First-principles data

Task: estimate the DFT (r2SCAN) result for orthorhombic ordered Ba0.625Sr0.375 [Pmm2, #25].
Answer: energy above hull 0.0 meV/atom, cohesive energy 2.00 eV/atom, states at Fermi level 0.42 per eV per atom, unenhanced Sommerfeld coefficient 0.99 mJ/(mol K²) and density 3.14 g/cm³

Q: What does DFT (r2SCAN) give for cubic ZnAu2Y [Fm-3m, #225]?
A: The energy above hull is 73 meV/atom, the cohesive energy is 3.76 eV/atom, the states at Fermi level is 0.47 per eV per atom, the unenhanced Sommerfeld coefficient is 4.40 mJ/(mol K²), the density is 11.68 g/cm³ and the formation energy with spin-orbit coupling is -0.666 eV/atom.

Task: estimate the DFT (r2SCAN) result for tetragonal In4Rh5Mo [P4/mmm, #123].
Answer: energy above hull 66 meV/atom, cohesive energy 4.63 eV/atom, states at Fermi level 0.45 per eV per atom, unenhanced Sommerfeld coefficient 10.6 mJ/(mol K²) and density 11.07 g/cm³

Q: What does DFT (r2SCAN) give for monoclinic Pt2IrRuLa8 [P2/m, #10]?
A: The energy above hull is 46 meV/atom, the cohesive energy is 5.35 eV/atom, the states at Fermi level is 0.79 per eV per atom, the unenhanced Sommerfeld coefficient is 22.3 mJ/(mol K²), the density is 7.51 g/cm³ and the formation energy with spin-orbit coupling is -0.647 eV/atom.

Task: estimate the DFT (r2SCAN) result for monoclinic V3Nb2Si4 [P2_1/c, #14].
Answer: energy above hull 0.0 meV/atom, cohesive energy 5.71 eV/atom, states at Fermi level 0.69 per eV per atom, unenhanced Sommerfeld coefficient 14.58 mJ/(mol K²) and density 5.97 g/cm³

Task: estimate the DFT (r2SCAN) result for Heusler Co2MnGa [Fm-3m].
Answer: energy above hull 0.0 meV/atom, cohesive energy 4.10 eV/atom, states at Fermi level 0.60 per eV per atom, unenhanced Sommerfeld coefficient 5.60 mJ/(mol K²) and density 8.80 g/cm³
As measured, Co2MnGa (Fm-3m) has a Sommerfeld coefficient of 12.2 mJ/(mol K²) (below 20 K, from the heat capacity, on a single crystal).

Task: estimate the DFT (r2SCAN) result for triclinic Ni9Ti10Sb10 [P1, #1].
Answer: energy above hull 53 meV/atom, cohesive energy 4.50 eV/atom, states at Fermi level 0.66 per eV per atom, unenhanced Sommerfeld coefficient 45.2 mJ/(mol K²), density 7.25 g/cm³ and formation energy with spin-orbit coupling -0.557 eV/atom

Task: estimate the DFT (r2SCAN) result for monoclinic Ni2CaSi3 [C2/m, #12].
Answer: energy above hull 54 meV/atom, cohesive energy 4.76 eV/atom, states at Fermi level 0.24 per eV per atom, unenhanced Sommerfeld coefficient 3.42 mJ/(mol K²) and density 4.61 g/cm³

Task: estimate the DFT (r2SCAN) result for cubic RhNi5Se8 [F-43m, #216].
Answer: energy above hull 36 meV/atom, cohesive energy 3.85 eV/atom, states at Fermi level 0.43 per eV per atom, unenhanced Sommerfeld coefficient 14.1 mJ/(mol K²) and density 6.83 g/cm³

Q: What does DFT (r2SCAN) give for rhombohedral AgPt2Ca4 [R-3m, #166]?
A: The energy above hull is 21 meV/atom, the cohesive energy is 3.94 eV/atom, the states at Fermi level is 0.37 per eV per atom, the unenhanced Sommerfeld coefficient is 6.16 mJ/(mol K²), the density is 6.31 g/cm³ and the formation energy with spin-orbit coupling is -0.687 eV/atom.

Task: estimate the DFT (r2SCAN) result for Y10Ge3Te3 [P-62m].
Answer: energy above hull 78 meV/atom, cohesive energy 4.73 eV/atom, states at Fermi level 0.54 per eV per atom, unenhanced Sommerfeld coefficient 20.3 mJ/(mol K²), density 5.92 g/cm³ and formation energy with spin-orbit coupling -0.999 eV/atom

Task: estimate the DFT (r2SCAN) result for monoclinic FeHf2Ge [P2_1/m, #11].
Answer: energy above hull 140 meV/atom, cohesive energy 5.75 eV/atom, states at Fermi level 0.45 per eV per atom, unenhanced Sommerfeld coefficient 4.28 mJ/(mol K²), density 11.52 g/cm³ and formation energy with spin-orbit coupling -0.433 eV/atom

Q: What does DFT (r2SCAN) give for orthorhombic CoZrH3 [Cmcm, #63]?
A: The energy above hull is 0.0 meV/atom, the cohesive energy is 3.93 eV/atom, the states at Fermi level is 0.20 per eV per atom, the unenhanced Sommerfeld coefficient is 2.40 mJ/(mol K²) and the density is 6.37 g/cm³.
When it is measured, the density is 6.5 g/cm³.

Task: estimate the DFT (r2SCAN) result for YSc3Rh4 [R-3m].
Answer: energy above hull 26 meV/atom, cohesive energy 5.74 eV/atom, states at Fermi level 0.32 per eV per atom, unenhanced Sommerfeld coefficient 6.00 mJ/(mol K²) and density 7.58 g/cm³

Q: What does r2SCAN+U+rVV10 give for trigonal Fe2AgI6Cl2 [P-3, #147]?
A: The energy above hull is 170 meV/atom, the states at Fermi level is 0.40 per eV per atom, the unenhanced Sommerfeld coefficient is 10.4 mJ/(mol K²), the density is 4.22 g/cm³ and the formation energy with spin-orbit coupling is -0.327 eV/atom.

Task: estimate the DFT (r2SCAN) result for monoclinic Rh2RuLa4 [C2/m, #12].
Answer: energy above hull 38 meV/atom, cohesive energy 5.26 eV/atom, states at Fermi level 0.50 per eV per atom, unenhanced Sommerfeld coefficient 8.26 mJ/(mol K²) and density 7.97 g/cm³